Computed values

1. VCrCl4F (C2/c): the learned potential PET-OMATPES, at its own relaxed structure and not DFT's MLIP-relaxed volume 23.63 A^3/atom, MLFF-predicted E_form after MLFF relaxation -1.857 eV atom⁻¹, MLIP energy above competing phases (MLIP-relaxed structures) 61 meV per atom
2. InYBa2Te5 (Cmc21): r2SCAN+rVV10 volume 36.4 A^3/atom; vs experimental value: volume 35.49 Å³/atom (153 K, diffraction)
3. L21 Zn2AuCu: DFT (r2SCAN) ρ_calc 11.47 g cm⁻³, formation energy with respect to competing phases 16 meV per atom, density of states at the Fermi level 0.23 per eV per atom
4. GaSbSe (P3m1): r2SCAN+rVV10 E_f -0.39 eV atom⁻¹
5. MgOs2Si (Fm-3m): DFT-PBEsol ρ_calc 13.52 g cm⁻³, density of states at the Fermi level 0.64 per eV per atom
6. TaSbO4 (C2/c): r2SCAN+rVV10 ρ_calc 7.84 g cm⁻³, atomisation energy per atom 6.10 eV atom⁻¹; vs experimental value: TaSbO4 (stibiotantalite, Pna21): density 7.5 g/cm³
7. Pb3KSbTe5 (R3m): r2SCAN, of the electrons alone birefringence 1.341, refraction index 4.079
8. SnGe (Pmma): DFT-PBE (remark: doubtful) D(E) averaged from about 0.2 eV below to about 0.2 eV above EF 0.115 states/eV per atom
9. TlHf2C (P63/mmc): DFT (r2SCAN) ρ_calc 13.41 g cm⁻³, atomisation energy per atom 6.33 eV atom⁻¹, density of states at the Fermi level 0.23 per eV per atom; vs experimental value: density 13.65 g/cm³ (M2AX (211 MAX phase), theoretical density from lattice parameters)
10. Sn2BaO5 (Cmmm): a calculation of effective masses (r2SCAN on HSE06's structure, without spin-orbit coupling) smallest principal effective mass of holes 1.62 m_0, highest hole effective mass in any crystal direction 16.87 m_0, splitting between the top two valence bands at the VBM 0.46 eV, smallest r²SCAN direct gap between the first and second conduction bands near the band edge 3.22 eV, closest approach in energy of the top valence band to the next lower band around the VBM 0.19 eV
11. NbTa2CN2 (Amm2), (010) surface plane, 13.7 Å film: DFT (LDA) workfunction 4.68 eV
12. V2MoO8 (Cm), sheet, 1 layer: r2SCAN+rVV10 cleaving energy 0.49 J/m²